Computed values

When V3Rh3Pd2 [Immm] is calculated with r2SCAN + spin-orbit coupling, the magnetic anisotropy constant is 0.091 MJ/m³.

We ran PET-OMat-S (machine-learned potential) on Li2MgZnN2 [R3m] and found that its formation energy is -0.5 eV/atom.

When olivine-type Mg2GeS4 is calculated with r²SCAN, the volume is 21 Å³/atom.

As measured, Li2O (antifluorite, Fm-3m) has a highest zone-centre phonon of 520 cm⁻¹ (powder, Raman spectroscopy). We ran LDA on lithia (Li2O) [P42/mnm] (remark: without LO-TO splitting) and found that its highest zone-center phonon is 726 cm-1.

When AcAl12 [I4/mmm] is calculated with r²SCAN, the adsorption energy of O by r2SCAN is -2.032 eV.

When TaSn3S4Se4 [P3m1] is calculated with rVV10, the lowest optical phonon at the zone centre (negative if imaginary) is -95.22 cm⁻¹.

We ran r²SCAN on CaAu4Al2 [I4/mmm] and found that its states at the Fermi level is 0.28 per eV per atom.

We ran r²SCAN on Y2Pd3AlSi4 [P-4m2] and found that its mean Bader basin volume (Y) is 15.1 Å³, its mean Bader basin volume (Pd) is 21.0 Å³, its mean Bader basin volume (Al) is 7.2 Å³ and its mean Bader basin volume (Si) is 17.7 Å³.

When C20H22Cl2N2O6PdS2 [P-1] is calculated with r2SCAN+rVV10, the formation energy is -0.2 eV/atom.

We ran r2SCAN+rVV10 on Ba6Zn2Ga [Fmmm] and found that its density is 4.45 g/cm³, its energy above competing phases is 0 meV/atom and its states at Fermi level is 0.85 per eV per atom.

We ran TM on MgGe2 [R-3m] and found that its formation energy is -0.1 eV/atom.

When a Ni3Se2(10-11)/Ni3S2(10-11) junction is calculated with r2SCAN+rVV10, the work of separation is 1.82 J/m², the shortest distance across is 2.26 Å and the contact potential is -0.0207 eV.

When CaY3In4 [R-3m] is calculated with r²SCAN, the elastic constant (C11) is 107 GPa, the elastic constant (C12) is 36.5 GPa, the elastic constant (C13) is 22.6 GPa, the elastic constant (C33) is 122 GPa, the elastic constant (C44) is 21.5 GPa and the elastic constant (C14) is -17.8 GPa.

We ran r²SCAN on MnRh4Ge2 [R-3m] and found that its largest atomic moment is 3.74 μB, its magnetisation is 0.00 T, its size of the spin polarisation at Fermi level is 0.00 % and its lead of parallel spins over the best other order is -36 meV per magnetic atom.

We ran r²SCAN on LaInAl3 [Imma] (remark: metallic, and in good metals electrons carry most of the heat) and found that its bulk over shear modulus is 1.60, its longitudinal sound speed is 4.95 km/s, its transverse sound speed is 2.89 km/s, its mean sound speed is 3.20 km/s, its Debye temperature is 339 K and its minimum lattice thermal conductivity is 0.76 W/(m K).

When Sr6NiZn [Amm2] is calculated with r²SCAN, the formation energy is 0.0 eV/atom.

As measured, SiC (F-43m) has a band gap of 2.2 eV (β (cubic, diamond-type)) and a smallest direct gap of 5.8 eV (3C, X5v-X1c critical point transition, assigned with band calculation, reflectivity). We ran QSGW with the vertex on β-silicon carbide and found that its band gap by QSGW with the vertex is 2.80 eV and its least direct gap by QSGW with the vertex is 6.13 eV.

When antiperovskite Co3SnC is calculated with r²SCAN, the absorption of a small sphere in water (400 to 700 nm) is 14 μm²/μm³ and the absorption of a small sphere in water (700 to 1350 nm) is 5.4 μm²/μm³.

When Hf2Mn4Zn3C3 [C2/c] (double counting: fixed, bands: r2scan, kelvin: 600) is calculated with r2SCAN+DMFT at 600 K with a fixed double counting, paramagnetic, the paramagnet's gap by DMFT is 0.0 eV, the paramagnet's largest lasting local moment along one axis by DMFT is 0.71 μB and the largest instantaneous local moment along one axis by DMFT is 2.07 μB.

When a neutral W vacancy defect (next to 2 Mo and 6 Ta) in Ta5W6Mo [Immm] (24-atom simulation cell) is calculated with optPBE-vdW, the density of states within about 0.4 eV of the Fermi level is 0.754 states/eV per atom.

When electron transport in GaAl3P4 [P-43m] is calculated with PBEsol on HSE06 bands, the density of states mass of all valleys at 300 K is 1.1 m_e, the effective density of states at 300 K is 2.9 ×10¹⁹ per cm³, the modelled Seebeck coefficient at 1e18 per cm3 at 300 K is -440 μV/K, the modelled highest power factor at 300 K is 30 μW/(cm K²), the electronic permittivity is 7.80 and the static permittivity is 10.0.

When the Zr0.8Y0.2O1.63N0.18/GaN interface is calculated with r2SCAN with hybrid band edges (remark: a learned potential made the glass), the hole barrier is 0.578 eV.

We ran r2SCAN+rVV10 on Sc7In3S12 [C2/m] and found that its volume is 22 Å³/atom.

In the lab, Mg3N2 (Ia-3) shows a band gap of 2.8 eV. When magnesium nitride (Mg3N2) [P63/mmc] is calculated with PBEsol, the theoretical smallest direct gap is 1.328 eV.

We ran r²SCAN on CaRuSb2 [P4/nmm] and found that its width of hyperbolic range is 0.30 eV and its mean interband ε2 from 800 to 2500 nm is 21.

We ran r2SCAN shifted to the HSE06 gap on NdPaO4 [R-3m] and found that its refractive index at 589 nm (across c) is 2.16 and its refractive index at 589 nm (along c) is 2.20.

We ran PET-OMAD-S (machine-learned potential) on InGaSe2 [R-3m] and found that its volume is 23 Å³/atom.

We ran r²SCAN on a neutral Bi vacancy defect in monoclinic bismuth titanate (Wyckoff position 2a at (0.45, 0.25, 0.74), Bi-rich limit) and found that its unrelaxed formation energy is 8.17 eV and its change of net moment is 1 μB.

We ran r²SCAN on the (100) surface of Cs2TcBr4I2 [I4/mmm] (7.8 Å film) and found that its density of states within about 0.2 eV of the Fermi level is 1.598 states/eV per atom.

We ran r2SCAN+rVV10 on Bi3AsTe6 [R3m] and found that its bulk over shear modulus is 1.57, its longitudinal sound speed is 2.76 km/s, its transverse sound speed is 1.62 km/s, its mean sound speed is 1.80 km/s, its Debye temperature is 167 K and its minimum lattice thermal conductivity is 0.32 W/(m K).

When a (0 1 0)-oriented surface of Cd2Zn3S5 [Cm] (7.8 Å slab) is calculated with WC, the surface ionization energy is 6.1 eV.

We ran r²SCAN on MgAg2Cd [Fm-3m] and found that its states at the Fermi level per eV per atom of its element (Ag 4d) is 0.026 and its states at the Fermi level per eV per atom of its element (Cd 4d) is 0.005.